Q: What does r2SCAN+U give for a (101̄) slab of triclinic Sr₂CoMoO₆ (P1̄, #2) (top layer half a layer of Co, then SrO₂, from the bulk band edges)?
A: The surface electron affinity (EA) is 2.7 eV.

Q: What does r²SCAN give for a (011) slab of triclinic CuV₂O₆ (P1̄, #2) (top layer O, then V, from the bulk band edges)?
A: The surface electron affinity (EA) is 7.3 eV.

Q: What does r2SCAN+rVV10 give for a (210) slab of rock-salt NaBr (Fm3̄m, #225) (top layer NaBr, then NaBr, from the bulk band edges)?
A: The surface electron affinity (EA) is 1.6 eV.
As measured, NaBr (Fm-3m) has a surface electron affinity of 0.4 eV (experimental parameter quoted from the review by Poole et al.).

Q: What does HSE give for the (101) surface of In2TiO5 (Pnma) (ending in TiO2 over InO, from the bulk band edges)?
A: The surface electron affinity (EA) is 4.0 eV.

Task: estimate the r2SCAN+U result for a (011) slab of monoclinic Fe(TeO₃)F (P2₁/c, #14) (top layer F, then F and TeO, from the bulk band edges).
Answer: surface electron affinity (EA) 5.4 eV

Task: estimate the GGA-PBEsol result for a (110) slab of orthorhombic Sn₂OFBr (Cmme, #67) (10.3 Å film).
Answer: surface electron affinity (EA) 3.4 eV

Q: What does r2SCAN+rVV10 give for the (001) surface of anti-Ruddlesden-Popper Sr4P2O (I4/mmm) (ending in Sr over P, from the bulk band edges)?
A: The surface electron affinity (EA) is 2.0 eV.

Q: What does HSE give for the (001) surface of CaFe2O4 (Pnma) (ending in O over O and Ca, from the bulk band edges)?
A: The surface electron affinity (EA) is 3.7 eV.

Task: estimate the HSE result for the (110) surface of La3Au3Bi4 (I-43d) (ending in half a plane of Bi over LaAu, from the bulk band edges).
Answer: surface electron affinity (EA) 3.8 eV

Task: estimate the HISS result for a (010) slab of monoclinic CaO₂ (C2/c, #15) (3.5 Å film).
Answer: surface electron affinity (EA) 1.5 eV

Q: What does optPBE-vdW give for a 2D sheet of monoclinic In₂Te₃ (C2/m, #12) (1 layer)?
A: The surface electron affinity (EA) is 4.3 eV.

Task: estimate the r2SCAN+rVV10 result for a (110) slab of orthorhombic C₁₃H₉MnNO₅ (Imma, #74) (top layer 3 H (out of C₂H₃), then O, 2 C (out of 3 C), CONH, H, 3 C, C₂H₂ (out of C₂H₃) and C, from the bulk band edges).
Answer: surface electron affinity (EA) 3.2 eV

Task: estimate the HSE result for the (11-1) surface of As4Se2S3 (C2/c) (ending in Se over As, from the bulk band edges).
Answer: surface electron affinity (EA) 4.2 eV

Q: What does HSE give for the (102) surface of Ag2InBSe4 (I-4) (ending in Se over Ag2InBSe2, from the bulk band edges)?
A: The surface electron affinity (EA) is 4.5 eV.

Task: estimate the r²SCAN result for a (111) slab of cubic Cu₂O (Fd3̄m, #227) (top layer half a layer of Cu, then O, from the bulk band edges).
Answer: surface electron affinity (EA) 3.5 eV
In experiments on Cu2O (Pn-3m), the surface electron affinity is 3.1 eV (approximate value).

Q: What does r2SCAN+rVV10 give for a (001) slab of tetragonal MgHg₂CdTe₄ (I4̄2m, #121) (top layer half a layer of Hg, then 2 Te, from the bulk band edges)?
A: The surface electron affinity (EA) is 4.6 eV.